Calculated properties

| crystal | space group | case | functional | result | measured |
|---|---|---|---|---|---|
| HfMoSi<sub>4</sub> | P4/mmm, no. 123 | - | r2SCAN meta-GGA | density of states within about 0.2 eV of the Fermi level 0.250 states/eV per atom; Drude plasma energy (mean over directions) 4.968 eV; Drude plasma energy (in the basal plane) 5.579 eV; Drude plasma energy (along c) 3.437 eV; resistivity times mean free path, ρλ (mean over directions) 15.64 10⁻¹⁶ Ω m²; resistivity times mean free path, ρλ (in the basal plane) 12.64 10⁻¹⁶ Ω m² | - |
| B19 WIr | Pmma | -0.75% biaxial strain in the (001) plane | DFT (PBEsol) | density of states within about 0.2 eV of the Fermi level 0.609 states/eV per atom; mean Fermi velocity 5.851 10⁵ m/s; Drude plasma energy (mean over directions) 6.766 eV; resistivity times mean free path, ρλ (mean over directions) 7.234 10⁻¹⁶ Ω m²; energy relative to the unstrained cell 4.006 meV/atom; mean in-plane stress, positive in tension -5.862 GPa | - |
| PtSn<sub>4</sub> | Ccce, no. 68 | +3% [001] uniaxial strain | DFT (PBEsol) | density of states within about 0.2 eV of the Fermi level 0.296 states/eV per atom | - |
| MnP-type PdSi | - | (001)-oriented surface, 9.1 Å slab | optB88-vdW | density of states within about 0.2 eV of the Fermi level 0.479 states/eV per atom | - |
| Ir<sub>3</sub>Si | Pm-3m, no. 221 | - | DFT (PBE) | density of states within about 0.2 eV of the Fermi level 0.984 states/eV per atom; mean Fermi velocity 2.844 10⁵ m/s; shear modulus (Hill average) 133.3 GPa; Young's modulus (Hill average) 348.6 GPa; elastic constant C11 421.8 GPa; elastic constant C12 241.9 GPa | - |
| Au3CuSn4 | P-3m1 | +1.6% uniaxial strain along [1-100] | DFT (PBEsol) | density of states within about 0.2 eV of the Fermi level 0.346 states/eV per atom; energy relative to the unstrained cell 0.789 meV/atom; uniaxial stress, positive in tension 0.730 GPa | - |
| TiIrCoAl | P4mm, no. 99 | - | DFT (PBEsol) | density of states within about 0.2 eV of the Fermi level 0.723 states/eV per atom; mean Fermi velocity 2.419 10⁵ m/s; largest spin moment on one atom 0.694 μB; Drude plasma energy (mean over directions) 3.248 eV; Drude plasma energy (in the basal plane) 3.085 eV; Drude plasma energy (along c) 3.553 eV | - |
| AgAl<sub>3</sub> | I4/mmm, no. 139 | - | AM05 | density of states within about 0.2 eV of the Fermi level 0.330 states/eV per atom; mean Fermi velocity 13.25 10⁵ m/s | - |
| anti-NiAs-type NbN | - | - | DFT (PBEsol) | density of states within about 0.2 eV of the Fermi level 0.200 states/eV per atom; mean Fermi velocity 4.758 10⁵ m/s; Drude plasma energy (mean over directions) 3.487 eV; Drude plasma energy (in the basal plane) 3.255 eV; Drude plasma energy (along c) 3.911 eV; resistivity times mean free path, ρλ (mean over directions) 20.57 10⁻¹⁶ Ω m² | NbN (Fm-3m): plasma energy 8.89 eV (film, Drude-Lorentz fit to a published dielectric function) |
| L12 LuAl<sub>3</sub> | - | - | r2SCAN meta-GGA | density of states within about 0.2 eV of the Fermi level 0.296 states/eV per atom; mean Fermi velocity 8.206 10⁵ m/s | - |
| TaP | P-6m2, no. 187 | - | DFT-LDA | density of states within about 0.2 eV of the Fermi level 0.147 states/eV per atom | - |
| NbC2 | P6/mmm | - | r2SCAN meta-GGA | density of states within about 0.2 eV of the Fermi level 0.435 states/eV per atom; mean Fermi velocity 8.414 10⁵ m/s | - |
| SnCu | P6<sub>3</sub>/mmc, no. 194 | keeping the AlCu lattice | DFT-LDA | density of states within about 0.2 eV of the Fermi level 0.406 states/eV per atom; mean Fermi velocity 9.719 10⁵ m/s | - |
| L12 TaRh<sub>3</sub> | - | - | DFT-LDA | density of states within about 0.2 eV of the Fermi level 0.512 states/eV per atom; mean Fermi velocity 5.491 10⁵ m/s | - |
| HfTe<sub>2</sub> | - | two-dimensional crystal, bilayer, one layer rotated by 180°, Te directly above Hf | PBE+D3(BJ) | density of states within about 0.2 eV of the Fermi level 0.286 states/eV per atom; binding energy of the two layers 0.449 J/m² | - |
| kotulskite (PdTe) | P63/mmc | at 3 GPa | r2SCAN meta-GGA | density of states within about 0.2 eV of the Fermi level 0.458 states/eV per atom; mean Fermi velocity 6.040 10⁵ m/s; Drude plasma energy (mean over directions) 5.758 eV; Drude plasma energy (in the basal plane) 5.212 eV; Drude plasma energy (along c) 6.719 eV; resistivity times mean free path, ρλ (mean over directions) 10.09 10⁻¹⁶ Ω m² | - |